Measured properties

Researchers measured RbAlF4 (P4/mbm, 12 atoms per cell, diffraction) and found that its unit cell volume is 166 Å³, or 13.84 Å³ per atom.
When Zr3Fe (Cmcm, 16 atoms per cell, diffraction) is measured, the unit cell volume is 321.4 Å³, or 20.09 Å³ per atom.
Researchers measured Cr3Ge (Pm-3n, Z = 2, X-ray powder diffraction) and found that its unit cell volume is 99.27 Å³, or 12.41 Å³ per atom.
Researchers measured MnI2 (CdI2 type, P-3m1, Z = 1) and found that its unit cell volume is 102.2 Å³, or 34.07 Å³ per atom.
When FeH4C6Br2N2 (Pmc21, Z = 2, 298 K, diffraction) is measured, the unit cell volume is 446.1 Å³, or 14.87 Å³ per atom.
Researchers measured MgH2 (rutile, tetragonal, P42/mnm, Z = 2, 300 K, synchrotron powder XRD) and found that its unit cell volume is 61.67 Å³, or 10.28 Å³ per atom.
Researchers measured YMnO3 (hexagonal ferroelectric, P63cm, 30 atoms per cell, single crystal, 300 K, single-crystal X-ray diffraction) and found that its unit cell volume is 374.2 Å³, or 12.47 Å³ per atom.
When BiTe (halite, Fm-3m, Z = 4, 298 K) is measured, the unit cell volume is 270.8 Å³, or 33.86 Å³ per atom.
Researchers measured GdBiPt (F-43m, Z = 4, single crystal, powder X-ray diffraction) and found that its unit cell volume is 298.6 Å³, or 24.88 Å³ per atom.
Researchers measured TmRhIn (P-62m, 9 atoms per cell, X-ray diffraction) and found that its unit cell volume is 183.9 Å³, or 20.44 Å³ per atom.
When UNiSn (F-43m, Z = 4, diffraction) is measured, the unit cell volume is 260.9 Å³, or 21.74 Å³ per atom.
Researchers measured Nd5Mo3O16 (Pn-3n, 96 atoms per cell, diffraction) and found that its unit cell volume is 1327 Å³, or 13.83 Å³ per atom.
Researchers measured PrSi2 (tetragonal, ThSi2 type, I41/amd, Z = 4) and found that its unit cell volume is 242.7 Å³, or 20.23 Å³ per atom.
Researchers measured SrMn2Ge2 (I4/mmm, Z = 2) and found that its unit cell volume is 201.7 Å³, or 20.17 Å³ per atom.
When SiC4N8H14S2F6 (P-1, Z = 1, 100 K, diffraction) is measured, the unit cell volume is 345.2 Å³, or 9.86 Å³ per atom.
Researchers measured CaCu5 (D2d, P6/mmm, Z = 1) and found that its unit cell volume is 91.75 Å³, or 15.29 Å³ per atom.
Researchers measured LaOI (PbFCl type, P4/nmm, Z = 2) and found that its unit cell volume is 156.5 Å³, or 26.08 Å³ per atom.
When RbLiO (Pnma, Z = 4, diffraction) is measured, the unit cell volume is 205.4 Å³, or 17.11 Å³ per atom.
When Rb3Au7 (Cmmm, 20 atoms per cell, diffraction) is measured, the unit cell volume is 537.2 Å³, or 26.86 Å³ per atom.
Researchers measured YbRh2 (MgCu2 type, Fd-3m, Z = 8, stoichiometric composition) and found that its unit cell volume is 410.5 Å³, or 17.10 Å³ per atom.
When Cs2NaScCl6 (Fm-3m, 40 atoms per cell, X-ray powder diffraction) is measured, the unit cell volume is 1153 Å³, or 28.84 Å³ per atom.
When C2H8PO6N (P21/c, 72 atoms per cell, diffraction) is measured, the unit cell volume is 631.1 Å³, or 8.77 Å³ per atom.
Researchers measured Nb (cubic, Im-3m, 2 atoms per cell) and found that its unit cell volume is 35.97 Å³, or 17.98 Å³ per atom.
When DyPS4 (I41/acd, Z = 16, diffraction) is measured, the unit cell volume is 2201 Å³, or 22.92 Å³ per atom.